Computed values

Sr2Ca6Mn8O21 in P1 | DFT-HSE06 | calculated electronic band gap: 0.00 eV
NiC2N2S2 in C2/m | DFT-HSE06 | calculated electronic band gap: 2.75 eV [lab value: band gap 2.5 eV (powder, diffuse reflectance)]
Fm-3m HfN(100) on C2/m AlNbO4(110) | r2SCAN+rVV10 with HSE06 band edges (remark: this method failed a lab check: a barrier's change between two metals on one substrate) | electron injection barrier: 0.382 eV | hole injection barrier: 4.73 eV
InTi<sub>2</sub>N in P6<sub>3</sub>/mmc | DFT-r2SCAN | N 2p PDOS per atom integrated over occupied states: 4.1 | N 2p-band center vs. E<sub>F</sub> (occupied states): -5.67 eV
Ba4CoTa10O30 in Imm2 | r2SCAN+U shifted to the HSE06 gap | a-axis refractive index at 589 nm: 2.20 | refractive index along the b axis at 589 nm: 2.15 | index of refraction for c-polarized light (589 nm): 2.17
Ga<sub>2</sub>ZnRh<sub>4</sub>Y in P4/mmm | DFT-r2SCAN | Ga 4s PDOS per atom integrated over occupied states: 1.1 | Ga 4s-band center vs. E<sub>F</sub> (occupied states): -7.19 eV | Ga 4p PDOS per atom integrated over occupied states: 2.2 | Ga 4p-band center vs. E<sub>F</sub> (occupied states): -3.55 eV
CaPd3Sn2 in P6/mmm | DFT-r2SCAN | plasma frequency: 4.92 eV | Fermi velocity v<sub>F</sub> (rms): 6.30 ×10⁵ m/s | interconnect figure of merit ρλ: 14.4 ×10⁻¹⁶ Ω m² | minimum plasma frequency: 3.75 eV | highest plasma frequency ω<sub>p</sub> in any direction: 6.67 eV | product of resistivity and electron mean free path along the most favourable axis: 9.18 ×10⁻¹⁶ Ω m²
HgScAu2Si2 in Amm2 | DFT-r2SCAN | D(E) averaged from about 0.4 eV below to about 0.4 eV above E<sub>F</sub>: 0.274 states/eV per atom
Ti3Ga on amorphous Al2O3 | DFT-r2SCAN (remark: a learned potential made the glass; this method failed a lab check: effective work function on HfO₂) | effective work function of the metal on the dielectric: 3.740 eV
SnZn<sub>2</sub>SiAs<sub>4</sub> in I-42m, electrons in the conduction band | HSE06 + spin-orbit coupling | S at carrier concentration 1e+18 cm⁻³ and T = 300 K: -343 μV K⁻¹ | S at carrier concentration 1e+19 cm⁻³ and T = 300 K: -163 μV K⁻¹ | S at carrier concentration 1e+20 cm⁻³ and T = 300 K: -51 μV K⁻¹
TiY<sub>4</sub>Si<sub>2</sub>O<sub>9</sub>F<sub>6</sub> in Cmcm | DFT-r2SCAN | nearest-neighbour Si–O distance: 1.62 Å | nearest-neighbour Ti–O distance: 1.88 Å | nearest-neighbour Y–F distance: 2.19 Å
NiYB<sub>2</sub> in Amm2 | DFT-HSE06 | lowest optical-branch frequency at the BZ center (negative for an imaginary mode): 144.4 cm-1
Ti13O22 in P-1 | r2SCAN+U | nearest-neighbour Ti–O distance: 1.83 Å
Ge<sub>2</sub>N<sub>2</sub>O in Cmc2<sub>1</sub>, +1% [010] uniaxial strain | DFT (LDA) | effective mass of electrons: 0.35 m0
TaP in I4<sub>1</sub>md, -1.6% [110] uniaxial strain | DFT-PBEsol | lowest optical-branch frequency at the BZ center (negative for an imaginary mode): 144.3 cm-1
Mg<sub>2</sub>Ca in I4/mmm | DFT-r2SCAN | plasma frequency: 5.64 eV | Fermi velocity v<sub>F</sub> (rms): 8.57 ×10⁵ m/s | interconnect figure of merit ρλ: 13.7 ×10⁻¹⁶ Ω m² | minimum plasma frequency: 5.59 eV | highest plasma frequency ω<sub>p</sub> in any direction: 5.74 eV | product of resistivity and electron mean free path along the most favourable axis: 12.4 ×10⁻¹⁶ Ω m²